DFT results

Compound; Symmetry; System; Functional; Remark; Highest phonon wavenumber at q = 0 (without LO–TO splitting) [cm-1]; expt.
CdAu2F8; C2/m; lattice parameters set to MgAu2F8 values; rVV10; without LO-TO splitting; 589; -
Cd2ZnTe3; P3m1; biaxial ε_∥ = +1%, (0001) plane; DFT (PBEsol); without LO-TO splitting; 179; -
BaSbAsO6; P312; -; r2SCAN meta-GGA; without LO-TO splitting; 701; -
TiW4; I4/m; -; DFT (PBEsol); without LO-TO splitting; 296; -
SrPbF6; R-3; -; SevenNet-l3i5 (machine-learned potential); without LO-TO splitting; 493; -
CaCoMnGe2; I-4m2; -; DFT (PBEsol); without LO-TO splitting; 302; -
Ti2Fe3As2; R3m; -; r2SCAN meta-GGA; without LO-TO splitting; 317; -
inverse perovskite Ca3SnO; -; -; PET-OMat-S+D3(BJ) (machine-learned potential); without LO-TO splitting; 303; -
LaCu3Rh4O12; Im-3; -; r2SCAN meta-GGA; without LO-TO splitting; 664; -
AuCu3Zn4; P4/mmm; [100], [001] shear strain component = +4.5%; DFT (PBEsol); without LO-TO splitting; 225; -
ungemachite (K3Na8Fe(NO3)2(SO4)6·6H2O); -; -; r2SCAN+U+rVV10; without LO-TO splitting; 3531; -
B5N2P2As; I-4m2; -; DFT (PBEsol); without LO-TO splitting; 917; -
Pt5AgP; P4/mmm; -; r2SCAN meta-GGA; "has imaginary modes; without LO-TO splitting"; 325; -
BiSBr; P21/m; -0.8% biaxial strain in the (100) plane; HSE06+D3; without LO-TO splitting; 275; unstrained BiSBr (Pnma): highest zone-centre phonon = 286.7 cm⁻¹ (Raman spectroscopy)
GeNb2O6; Cc; -; r2SCAN meta-GGA; without LO-TO splitting; 910; -
Cr2Pt3; I4/mmm; -; DFT (PBEsol); without LO-TO splitting; 302; -